Simulation summary

Q: What does DFT-HSE06 give for Zr<sub>2</sub>HfCl<sub>6</sub> [Cm, monoclinic]?
A: The computed least direct gap is 1.85 eV.

Task: estimate the DFT-HSE06 result for C<sub>5</sub>H<sub>7</sub>N<sub>2</sub>O<sub>3</sub>PZn [P2<sub>1</sub>/c, monoclinic].
Answer: computed least direct gap 4.05 eV and computed band gap with spin-orbit coupling 4.03 eV

Q: What does r²SCAN+rVV10 give for ZrPb<sub>3</sub>Na<sub>2</sub>Te<sub>6</sub> [C2/m, monoclinic]?
A: The computed least direct gap is 0.95 eV and the computed band gap with spin-orbit coupling is 0.58 eV.

Q: What does DFT-HSE06 give for Sr2ZnAs2 [Cmc21]?
A: The computed least direct gap is 1.18 eV and the computed band gap with spin-orbit coupling is 1.14 eV.

As measured, In0.25Ga0.75As (alloy, F-43m) has a band gap of 1.18 eV (film, strained on GaAs, optical measurement).
Q: What does DFT-HSE06 give for Ga<sub>3</sub>InAs<sub>4</sub> [P-43m, cubic]?
A: The computed least direct gap is 1.00 eV.

Task: estimate the DFT-HSE06 result for RaLa2Cr2O7 [I4/mmm].
Answer: computed least direct gap 3.91 eV and computed band gap with spin-orbit coupling 3.86 eV

Experimentally, BaTiO3 (Pm-3m) has a band gap of 3.41 eV (thermal gap from high-temperature equilibrium conductivity (above 600 C), conductivity minimum vs PO2).
Q: What does DFT-HSE06 give for cubic perovskite BTO?
A: The computed least direct gap is 3.30 eV.

Q: What does DFT-HSE06 give for Rb2ZnCl2F2 [I4/mmm]?
A: The computed least direct gap is 6.01 eV and the computed band gap with spin-orbit coupling is 5.90 eV.

Q: What does r²SCAN+rVV10 give for LiNaCs<sub>2</sub>Se<sub>2</sub> [Ibam, orthorhombic]?
A: The computed least direct gap is 2.89 eV.

Q: What does r²SCAN+rVV10 give for KBa3US6 [R-3c]?
A: The computed least direct gap is 1.49 eV and the computed band gap with spin-orbit coupling is 1.25 eV.

Q: What does DFT-HSE06 give for PtN2Se2 [C2/m]?
A: The computed least direct gap is 2.25 eV, the computed band gap with spin-orbit coupling is 1.81 eV and the computed least direct gap with spin-orbit coupling is 2.13 eV.

Q: What does DFT-r2SCAN give for La<sub>2</sub>SrF<sub>8</sub> [Cm, monoclinic]?
A: The computed least direct gap is 7.37 eV.

Q: What does r²SCAN+rVV10 give for SnCa<sub>3</sub>Te<sub>4</sub> [Cmmm, orthorhombic]?
A: The computed least direct gap is 2.09 eV and the computed band gap with spin-orbit coupling is 1.83 eV.

Task: estimate the DFT-HSE06 result for NdSm3S6 [P21/m] (remark: 4f levels left out).
Answer: computed least direct gap 1.79 eV

Experimentally, AgSbS2 (miargyrite, monoclinic, Cc) has a band gap of 1.72 eV (powder, diffuse reflectance spectroscopy). Experimentally, AgSbS2 (phase not stated) has a band gap of 1.73 eV.
Q: What does r²SCAN+rVV10 give for silver antimony sulfide (AgSbS<sub>2</sub>) [Pnma, orthorhombic]?
A: The computed least direct gap is 1.55 eV and the computed band gap with spin-orbit coupling is 1.48 eV.

Q: What does DFT-r2SCAN give for Na<sub>2</sub>O<sub>2</sub>Cl [C2/m, monoclinic]?
A: The computed least direct gap is 0.65 eV.

Q: What does DFT-r2SCAN give for Mg<sub>2</sub>Cu<sub>2</sub>O<sub>3</sub> [C2/m, monoclinic]?
A: The computed least direct gap is 1.81 eV.

Task: estimate the DFT-HSE06 result for RbCsAs<sub>2</sub>P [Fmmm, orthorhombic].
Answer: computed least direct gap 1.11 eV and computed band gap with spin-orbit coupling 1.04 eV

Task: estimate the DFT-HSE06 result for C<sub>4</sub>H<sub>9</sub>NOS<sub>2</sub> [P-1, triclinic].
Answer: computed least direct gap 5.71 eV and computed band gap with spin-orbit coupling 5.68 eV

Task: estimate the DFT-HSE06 result for cesium neptunate (Cs<sub>2</sub>NpO<sub>4</sub>) [I4/mmm, tetragonal].
Answer: computed least direct gap 3.32 eV and computed band gap with spin-orbit coupling 2.79 eV

Q: What does DFT-HSE06 give for RuKCsF<sub>6</sub> [Cm, monoclinic]?
A: The computed least direct gap is 2.57 eV.

Task: estimate the DFT-HSE06 result for CrInScCl<sub>6</sub> [C2, monoclinic].
Answer: computed least direct gap 3.13 eV

Task: estimate the mTASK result for cubic cesium lead chloride [Pm-3m, cubic] (r2SCAN+rVV10 optimized structure).
Answer: computed least direct gap 3.73 eV

Q: What does DFT-HSE06 give for Zn<sub>5</sub>MgAs<sub>4</sub> [I4<sub>1</sub>cd, tetragonal]?
A: The computed least direct gap is 1.20 eV.

Q: What does DFT-HSE06 give for AlCuTeS [I2<sub>1</sub>2<sub>1</sub>2<sub>1</sub>, orthorhombic]?
A: The computed least direct gap is 1.85 eV, the computed band gap with spin-orbit coupling is 1.73 eV, the density is 4.53 g/cm³ and the energy above competing phases is 66 meV/atom.

Q: What does r²SCAN+rVV10 give for TlBa3US6 [R-3c]?
A: The computed least direct gap is 1.38 eV and the computed band gap with spin-orbit coupling is 1.15 eV.

Q: What does DFT-HSE06 give for FrCo3O6 [C2/m]?
A: The computed least direct gap is 2.69 eV and the computed band gap with spin-orbit coupling is 2.63 eV.

When ZrSe2 (P-3m1) is measured, the smallest direct gap is 1.61 eV.
Task: estimate the r²SCAN+D4 result for zirconium diselenide (ZrSe<sub>2</sub>) [R-3m, rhombohedral].
Answer: computed least direct gap 1.40 eV

Q: What does DFT-HSE06 give for ZnAgF<sub>5</sub> [P-1, triclinic]?
A: The computed least direct gap is 2.23 eV and the computed band gap with spin-orbit coupling is 2.11 eV.

Q: What does DFT-HSE06 give for Cu<sub>3</sub>LaS<sub>3</sub> [R-3, rhombohedral]?
A: The computed least direct gap is 2.36 eV and the computed band gap with spin-orbit coupling is 1.99 eV.

Q: What does r²SCAN+rVV10 give for InBiAg<sub>2</sub>S<sub>4</sub> [Pmn2<sub>1</sub>, orthorhombic]?
A: The computed least direct gap is 1.51 eV and the computed band gap with spin-orbit coupling is 1.08 eV.

Task: estimate the DFT-HSE06 result for TiMn<sub>2</sub>Na<sub>2</sub>Se<sub>6</sub> [C2/m, monoclinic].
Answer: computed least direct gap 0.78 eV